DFT results

formula & symmetry & case & functional & remark & highest phonon wavenumber at q = 0 (without LO–TO splitting) [1/cm] & experiment \\
\hline
rhombohedral Cs2Hf(BO3)2 & #166 & - & r2SCAN meta-GGA & without LO-TO splitting & 1204 & - \\
orthorhombic palladium diantimonide (PdSb2) & #58 & -1.2% uniaxial strain along [010] & GGA-PBEsol & without LO-TO splitting & 212 & - \\
hexagonal Ca3C3Se & #187 & - & r2SCAN meta-GGA & without LO-TO splitting & 1733 & - \\
tetragonal La2InGe & #123 & - & PET-MAD-S 1.6 (machine-learned potential) & without LO-TO splitting & 137 & - \\
tetragonal Hf2InAl & #119 & - & MACE-MPA-0 (machine-learned potential) & without LO-TO splitting & 193 & - \\
Rb2CaMgF6 & Fm-3m & at 4.5 GPa & HISS & without LO-TO splitting & 525 & - \\
hexagonal CaCuAs & #194 & - & r2SCAN meta-GGA & without LO-TO splitting & 250 & - \\
Co2SnSi2 & P-3m1 & - & PET-OMAD-S (machine-learned potential) & without LO-TO splitting & 432 & - \\
cubic SrCaSc4O8 & #216 & +2.25% biaxial strain in the (110) plane & GGA-PBEsol & without LO-TO splitting & 617 & - \\
tetragonal NaMgAsO4 & #82 & at 20 GPa & r²SCAN+D3(BJ)-ATM & without LO-TO splitting & 901 & - \\
Ca2MgAsN & P4/mmm & - & r2SCAN meta-GGA & has imaginary modes; without LO-TO splitting & 545 & - \\
Pt3Cd & Pm-3m & - & r2SCAN meta-GGA & without LO-TO splitting & 187 & - \\
tetragonal Al5PAs4 & #119 & - & r2SCAN meta-GGA & without LO-TO splitting & 440 & - \\
orthorhombic strontium dioxide (SrO2) & #63 & +1% biaxial strain in the (001) plane & r²SCAN+D3(BJ) & without LO-TO splitting & 880 & unstrained SrO2 (I4/mmm): highest zone-centre phonon = 865 cm⁻¹ (powder, Raman) \\
orthorhombic AlVF5 & #71 & - & r²SCAN+U & without LO-TO splitting & 738 & - \\
monoclinic AlSeI & #12 & - & r²SCAN+D3(BJ) & without LO-TO splitting & 435 & - \\